DFT results

Within DFT-r2SCAN, SnZnSr [P63/mmc] is found to have a cell volume per atom of 28.2 Å3/atom. SnIn2Cu4Ca [R-3m] was studied in PET-OMat-S (machine-learned potential), where its cell volume per atom equals 19.8 Å3/atom. ScCsH2As2O8 [P21/c] was studied in DFT-r2SCAN, where its cell volume per atom equals 14.0 Å3/atom. Experimentally, it has a volume of 13.90 Å³/atom (293 K, diffraction). ordered In0.4Ga0.6N [R3m] was studied in DFT-PBEsol, where its cell volume per atom equals 13.0 Å3/atom.